Q: What does r2SCAN+rVV10 give for GaN(112̄0) [P6₃mc] with a ZrGe₂(010) [Cmcm] overlayer?
A: The shortest interatomic distance across the interface is 2.17 Å and the potential step due to the interface dipole is -0.19 eV.

Task: estimate the r2SCAN+rVV10 result for a vanadium-for-Nb substitution in NbMoSeTe₃ (space group P3m1) (substituted fraction x = 1/4).
Answer: spin polarization near E_F -22.83 %

Q: What does SevenNet-0 (machine-learned potential) give for CaGeIn₄S₈ (space group R3m)?
A: The formation energy from the elements is -0.7 eV atom⁻¹.

Task: estimate the r2SCAN result for Hf₂RuPdSb₂ (space group I4̄2d).
Answer: vibrational free energy at 50 K 27 meV atom⁻¹, vibrational free energy at 100 K 23 meV atom⁻¹, vibrational free energy at 200 K 3 meV atom⁻¹, vibrational free energy at 298 K -28 meV atom⁻¹, vibrational free energy at 600 K -168 meV atom⁻¹ and vibrational free energy at 1000 K -413 meV atom⁻¹

Task: estimate the PBEsol result for ZnGa₂SnN₄ (space group I4̄2m).
Answer: Debye temperature Θ_D from the average sound velocity 519.3 K

Task: estimate the r2SCAN+rVV10 result for melt-quenched amorphous As₃₀Te₂₅Se₄₅ (remark: a learned potential made the glass; this method failed its lab check; its conductivities tend to be low).
Answer: thermal conductivity (Allen-Feldman, 100 K) 0.126 W/mK, thermal conductivity (Allen-Feldman, 150 K) 0.132 W/mK, thermal conductivity (Allen-Feldman, 200 K) 0.134 W/mK, thermal conductivity (Allen-Feldman, 250 K) 0.136 W/mK, thermal conductivity (Allen-Feldman, 400 K) 0.137 W/mK and thermal conductivity (Allen-Feldman, 500 K) 0.137 W/mK

Q: What does r2SCAN give for NiRh₅Pt₄ (space group P4/mmm)?
A: The real permittivity ε′ at 633 nm is -28 and the dielectric loss factor ε″ at 633 nm wavelength is 25.

Q: What does HSE06 give for ZnFe₂S₄ (space group Pmn2₁)?
A: The calculated energy band gap is 2.3 eV.

Task: estimate the r2SCAN result for trititanium aluminide (Ti₃Al) (space group Pm3̄n).
Answer: average volume per atom 17 Å³/atom
Experiment gives Ti3Al (P63/mmc) a volume of 16.72 Å³/atom (300 K, diffraction).

Task: estimate the r2SCAN+rVV10 result for La₄As₃ (space group I4̄3d).
Answer: C_abs/V of a small sphere in water (400–700 nm) 14 μm²/μm³ and C_abs/V of a small sphere in water (700–1350 nm) 10 μm²/μm³

Q: What does HSE06+D3 give for krypton (Kr) (space group P6₃/mmc)?
A: The min. optical phonon freq. at Γ (imag. as negative) is 18.10 cm⁻¹.

Q: What does r2SCAN give for Rb₂NaCdF₆ (space group Fm3̄m)?
A: The principal EFG component V_zz at the Rb site is 0.00 ×10²¹ V/m², the principal EFG component V_zz at the Na site is 0.00 ×10²¹ V/m², the principal EFG component V_zz at the Cd site is 0.00 ×10²¹ V/m², the principal EFG component V_zz at the F site is 12.0 ×10²¹ V/m² and the asymmetry parameter η of the F EFG tensor is 0.00.

Task: estimate the r2SCAN result for GaAl₄N₅ (space group Imm2) (remark: doubtful).
Answer: hole eff. mass (directional harmonic avg.) 0.894 m_e

Q: What does r2SCAN+rVV10 give for Tl₃PO₃S (space group P6₃)?
A: The effective hole mass parallel to the ab plane is 1.5 m_e and the effective hole mass along the crystallographic c axis is 1.6 m_e.

Q: What does r2SCAN+SOC give for CB electrons in Li₂Nb₄O₁₁ (space group C2/m)?
A: The Seebeck coefficient (1e+18 cm⁻³ doping, 900 K) is -705 μV K⁻¹, the Seebeck coefficient (1e+19 cm⁻³ doping, 900 K) is -506 μV K⁻¹, the Seebeck coefficient (1e+20 cm⁻³ doping, 900 K) is -308 μV K⁻¹ and the Seebeck coefficient (1e+21 cm⁻³ doping, 900 K) is -106 μV K⁻¹.

Task: estimate the r2SCAN result for Pd3Zn (space group Pm-3m) (-0.75% biaxial strain in the (001) plane).
Answer: min. optical phonon freq. at Γ (imag. as negative) 132.0 cm⁻¹

Q: What does r2SCAN give for Cu2MgMnS4 (space group I-42m)?
A: The CIELAB lightness L* is 40, the a* value is -3, the b* is -22 and the metric chroma C*_ab is 22.

Q: What does r2SCAN give for KNbO3 (space group Pm-3m)?
A: The formation energy from the elements is -2.8 eV atom⁻¹.
Experiment gives KNbO3 (orthorhombic perovskite, Amm2) a formation enthalpy of -1336 kJ/mol (powder, 298 K, oxide melt solution calorimetry with thermochemical cycle).

Q: What does Stillinger-Weber (force field) give for Cd3ZnSTe3 (space group R3m) (+3% biaxial strain in the (11-20) plane)?
A: The min. optical phonon freq. at Γ (imag. as negative) is 38.57 cm⁻¹.

Q: What does r2SCAN give for NaNi₄O₅ (space group R3̄m)?
A: The bulk modulus B_0 is 172 GPa.

Q: What does r2SCAN+D3(BJ) give for C₂₀H₁₆Br₂ (space group P1̄) (-1.6% equibiaxial strain in (001))?
A: The effective mass of electrons is 1.42 m_e.

Task: estimate the r2SCAN+U result for CoTiWO₆ (space group P3̄1c).
Answer: Weiss temperature -30 K

Q: What does r2SCAN give for Y₂RhPd (space group P4/mmm)?
A: The principal EFG component V_zz at the Y site is -0.64 ×10²¹ V/m², the asymmetry parameter η of the Y EFG tensor is 0.00, the principal EFG component V_zz at the Rh site is 1.13 ×10²¹ V/m², the asymmetry parameter η of the Rh EFG tensor is 0.00, the principal EFG component V_zz at the Pd site is -0.74 ×10²¹ V/m² and the asymmetry parameter η of the Pd EFG tensor is 0.00.

Q: What does r2SCAN with HSE06 band edges give for the TiSi₂–AlN(0001̄) interface (remark: this method failed its lab check)?
A: The φ_Bn is 2.08 eV and the φ_Bp is 3.53 eV.